{"compound": "PdZr₂S₄", "space_group": "Cm, No. 8", "method": "HSE", "calculated least direct gap [eV]": 1.16, "calculated band gap with spin-orbit coupling [eV]": 1.10}
{"compound": "Zn₄CoO₅", "space_group": "P3m1, No. 156", "method": "HSE", "calculated least direct gap [eV]": 1.98, "measured": "Zn0.8Co0.2O (alloy, wurtzite, P63mc): band gap 3.17 eV (nanostructure, UV-Vis absorption)"}
{"compound": "C12H11IO", "space_group": "P-1", "method": "HSE", "calculated least direct gap [eV]": 4.62, "calculated band gap with spin-orbit coupling [eV]": 4.50, "calculated least direct gap with spin-orbit coupling [eV]": 4.56}
{"compound": "Ag2Cu3Cl8", "space_group": "P-1", "method": "HSE", "calculated least direct gap [eV]": 1.76}